Computed values

InGaMo2O8 (P-3m1) | r²SCAN+U | volume: 16.6 Å³/atom
L12 VRh3, uniaxially strained by -1.5% along [111] | hybrid DFT (HSE06) | volume: 13.1 Å³/atom; vs expt.: unstrained VRh3 (Pm-3m): volume 13.55 Å³/atom (diffraction)
C10H8Cl2N2O2 (Cc, #9) | r²SCAN+rVV10 | volume: 10.4 Å³/atom; vs expt.: volume 10.69 Å³/atom (93 K, diffraction)
Mo2WNi3AlGe2 (Pm) | SevenNet-0 (machine-learned potential) (remark: doubtful: it relaxed to a cell whose proportions differ from the given one's by over 8%) | volume: 13.7 Å³/atom
Zr3O (P6_322, #182) | DFT (r2SCAN) | volume: 18.0 Å³/atom; vs expt.: Zr3O (R-3c): volume 17.83 Å³/atom (diffraction)
C9H7As3 (P-1) | rVV10 | volume: 13.6 Å³/atom
SiSe2 (P-3m1, #164) | PET-OMat-S+D3(BJ) (machine-learned potential) | volume: 21.4 Å³/atom; vs expt.: SiSe2 (Ibam): volume 28.28 Å³/atom (diffraction)
AgV(SO4)2 (C2/m, #12) | r²SCAN+U | volume: 12.8 Å³/atom
C4H12Br6O4Ta2 (P-1) | r²SCAN+D3(BJ) | volume: 14.7 Å³/atom; vs expt.: volume 14.38 Å³/atom (100 K, diffraction)
Y3PS2 (C2/c, #15) | DFT (r2SCAN) | volume: 21.7 Å³/atom
SC16 GaAs, uniaxially strained by -4.5% along [111] | DFT (r2SCAN) | volume: 20.5 Å³/atom; vs expt.: unstrained GaAs (F-43m): volume 22.59 Å³/atom (diffraction)
LiLaP4O12 (C2/c, #15) | DFT (r2SCAN) | volume: 13.1 Å³/atom; vs expt.: volume 12.50 Å³/atom (298 K, diffraction)
Cs3H2F (P-3m1, #164) | PBEsol+D3 | volume: 28.2 Å³/atom
Sr3PtHf2O9 (P2_1/c, #14) | hybrid DFT (HSE06) | volume: 13.1 Å³/atom
BaZnSi (P63/mmc) | hybrid DFT (HSE06) | volume: 27.2 Å³/atom; vs expt.: volume 26.90 Å³/atom (diffraction)
BeTe1−xSex (x = 0.754) (F-43m, #216), statistically disordered mixed crystal | DFT (r2SCAN) | volume: 18.5 Å³/atom